First-principles data

When δ-AuSn is calculated with hybrid DFT (HSE06), the volume is 23.0 Å³/atom. In experiments on it, the volume is 22.35 Å³/atom (diffraction). We ran r2SCAN+U on K2BaCu(NO2)6 (Fmmm) and found that its site moments (Cu) is 0.57 μB. When n-type carriers in Mg3Ga2Se6 (R3) is calculated with HSE06 + SOC, the Seebeck coefficient at 600 K (doping 1e+18 per cm³) is -406 μV/K, the Seebeck coefficient at 600 K (doping 1e+19 per cm³) is -216 μV/K and the Seebeck coefficient at 600 K (doping 1e+20 per cm³) is -74 μV/K. We ran DFT (r2SCAN) on Ca2Ir3CuSi4 (P-4m2) and found that its theoretical band gap is 0.00 eV. When Zr6P2N (C2/m) is calculated with DFT (r2SCAN), the colour CIELAB (L*) is 77, the colour CIELAB (a*) is 0.00, the colour CIELAB (b*) is 1 and the colour CIELAB (C*) is 2. We ran r2SCANh on zircon-type YbPO4 and found that its theoretical least direct gap is 3.21 eV. We ran r2SCAN with HSE06 band edges on a N-for-S substitution in Zn3TeS2 (Cc) (site 4a at 0.4 0.26 0.64, in the growth that favours it most) and found that its formation energy with Fermi level at valence band top (charge 0) is 2.56 eV and its formation energy with Fermi level at valence band top (charge -1) is 2.64 eV. When Ca2FeCoB2 (P-4m2) is calculated with DFT (r2SCAN), the mean spins with what they induce (Fe) is 1.01 μB. We ran DFT (r2SCAN) on Sc2Se3 (Fddd) and found that its density is 4.47 g/cm³, its energy above competing phases is -100 meV/atom and its cohesive energy is 5.10 eV/atom. Experimentally, it has a density of 4.55 g/cm³ (Sc2S3 type, orthorhombic, 298 K) and a cohesive energy of 4.91 eV per atom (heats of formation). We ran r2SCAN+rVV10 on Cs2TiSe3 (C2/m) and found that its nearest neighbours (Ti–Se) is 2.33 Å and its nearest neighbours (Cs–Se) is 3.56 Å. When δ-Ni3Sb is calculated with DFT (r2SCAN), the states at the Fermi level is 0.70 per eV per atom. We ran HSE06 + SOC on n-type carriers in Ca3V2O8 (C2/m) and found that its Seebeck coefficient at 300 K (doping 1e+18 per cm³) is -648 μV/K, its Seebeck coefficient at 300 K (doping 1e+19 per cm³) is -450 μV/K, its Seebeck coefficient at 300 K (doping 1e+20 per cm³) is -258 μV/K and its Seebeck coefficient at 300 K (doping 1e+21 per cm³) is -104 μV/K.